Computed values

crystal, symmetry, case, theory, remark, result, experiment
CsNdZnTe3, "Cmcm, orthorhombic", -, r2SCAN+rVV10, 4f moments left out, total magnetic moment per atom 0.0 μB/atom, -
ZnO, F-43m, +0.75% biaxial strain in the (001) plane, GGA-PBEsol, -, theoretical density 5.688 g/cm3; average nearest-neighbor distance 1.976 Å; shortest O–X distance (X in the first shell) 1.976 Å; largest O–ligand distance in the first coordination shell 1.976 Å; out-of-plane strain normal to (001) -1.177 %, unstrained ZnO (P63mc): density 5.67 g/cm³ (298 K)
TmNi2In, P63/mmc, no spin, r2SCAN meta-GGA, -, average volume per atom 17 Å³ per atom, -
WNbO4(010) surface, "Cmmm, orthorhombic", 3.5 Å thin film, GGA-PBEsol, -, average nearest-neighbor distance 1.955 Å; separation of the film's two opposite outermost atomic planes 2.635 Å; shortest nearest-neighbor distance 1.909 Å, -
defect chalcopyrite ZnAl2Se4, -, -, PET-OMAD-S (machine-learned potential), -, average volume per atom 24 Å³ per atom, volume 23.58 Å³/atom (diffraction)
LiInTe2, "I4/mcm, tetragonal", -, GGA-PBEsol, -, electron band mass 0.20 m_e, -
PrB2C2, "I4/mcm, tetragonal", -, r2SCAN meta-GGA, -, theoretical density 5.47 g/cm3; energy above the convex hull of competing phases 8 meV/atom; DOS at EF 0.16 per eV per atom, -
Y2Fe3Os, R-3m, -, GGA-PBE, -, theoretical density 8.93 g/cm3; energy above the convex hull of competing phases -18 meV/atom; atomization energy per atom 5.41 eV per atom; DOS at EF 0.69 per eV per atom, -
D023 TiAl3, "I4/mmm, tetragonal", -, GGA-PBE, -, enthalpy of formation -0.4 eV per atom, "TiAl3 (γ, I4/mmm): formation enthalpy -142.3 kJ/mol"
NaLaO2, "R-3m, rhombohedral", -, r2SCAN meta-GGA, -, average volume per atom 16 Å³ per atom, -
(CO2)(Br2), "P21/c, monoclinic", -, r2SCAN+rVV10, -, theoretical density 3.04 g/cm3; atomization energy per atom 4.05 eV per atom, -
V2NiH6, "Immm, orthorhombic", -, r2SCAN meta-GGA, -, theoretical density 4.87 g/cm3; energy above the convex hull of competing phases 35 meV/atom; atomization energy per atom 3.27 eV per atom; DOS at EF 0.22 per eV per atom, -
Li2RhPt, "P-6m2, hexagonal", -, r2SCAN+rVV10, -, spin polarization P of the electric current (P < 0 for minority spin) 8 %; r.m.s. velocity on the Fermi surface 7.51 10⁵ m/s; min. plasma freq. over all directions 1.13 eV; ρλ figure of merit 9.0 10⁻¹⁶ Ω m²; ρ × λ (best axis) 6.1 10⁻¹⁶ Ω m²; worst-axis ρλ product 170.5 10⁻¹⁶ Ω m², -
davemaoite (CaSiO3), "Pm-3m, cubic", -, HSE06 hybrid DFT, -, calculated VBM–CBM gap 5.8 eV, -
CoPdHg8, Pm-3m, -, r2SCAN meta-GGA, -, total magnetic moment per atom 0.0 μB/atom, -
monoclinic NiP2, -, temperature: 300, r2SCAN meta-GGA, -, "relative weight of four-phonon processes in the scattering of heat-conducting phonons at 300 K (r2SCAN Boltzmann transport) 9 %; mean free path above which phonons carry half of the heat at 300 K (Boltzmann transport, r²SCAN) 119.5 nm", -